Compound  Space group  System  Theory  Remark  Result  observed
Bi2O3  Pbcn, No. 60  -  r2SCAN+rVV10  -  bulk modulus of elasticity 38.2 GPa  Bi2O3 (alpha, monoclinic, P21/c): bulk modulus = 85.4 GPa (powder, 300 K, high-pressure synchrotron XRD)
Cu(OH)F  P2_1/c, No. 14  -  r2SCAN+rVV10  -  mean force-constant self-term for Cu 230 N/m; mean force-constant self-term for O 405 N/m; mean force-constant self-term for H 229 N/m; mean force-constant self-term for F 89 N/m  -
AgHgBr3  Cmc2_1, No. 36  -  HSE  -  calculated bandgap energy 2.01 eV  -
Ba4SnSb  I4_1/amd, No. 141  -  r²SCAN  -  formation energy from the elements -0.92 eV atom⁻¹  -
Mg2HgZnSe4  I-42m, No. 121  N atom occupying a Se lattice site, in the growth limit that most favours this defect  r2SCAN+rVV10 with HSE06 band edges  -  charge-state +2 formation energy (E_F at the VB maximum) 3.39 eV; charge-state +1 formation energy (E_F at the VB maximum) 3.29 eV; charge-state -1 formation energy (E_F at the VB maximum) 4.26 eV  -
Y3Te4  C2/m, No. 12  -  r2SCAN+rVV10  -  ρλ figure of merit along the worst transport axis 39.9 ×10⁻¹⁶ Ω m²  -
C26H22Bi2Br6S4  P-1, No. 2  -  r2SCAN+SOC  -  valence-band spin splitting Δ_v 0.00 meV; spin-splitting coefficient α_VB 0.00 eV Å; spin-splitting energy ΔE (CB) 0.00 meV; spin-splitting coefficient α_CB 0.00 eV Å  -
C12H4Cl4S4  P2_1/c, No. 14  -  r2SCAN+rVV10  -  nearest-neighbour bond length d(C–H) 1.08 Å; C–C nearest-neighbor distance 1.38 Å; nearest-neighbour bond length d(C–Cl) 1.73 Å; nearest-neighbour bond length d(C–S) 1.77 Å  -
Sc2MoO6  P42/mnm  -  r2SCAN+SOC  -  valence-band spin splitting Δ_v 0.00 meV; spin-splitting coefficient α_VB 0.00 eV Å; spin-splitting energy ΔE (CB) 0.00 meV; spin-splitting coefficient α_CB 0.00 eV Å  -
amorphous InGaZnO4  -  O vacancy, mean over sites, Fermi level at the valence band's top, against O2 molecules  HSE  this method failed its lab check; a learned potential made the glass; only 4 of 12 sites gave a value; the carrier often lies away from the defect  formation energy in charge state +1 0.80 eV  -
Sr2Pd4Sn3  Cmce, No. 64  -  r²SCAN  -  ρλ figure of merit along the worst transport axis 20.9 ×10⁻¹⁶ Ω m²  -
Ba2CaSn2Sb4  C2/m, No. 12  -  r2SCAN+rVV10  -  ρλ figure of merit along the worst transport axis 102 ×10⁻¹⁶ Ω m²  -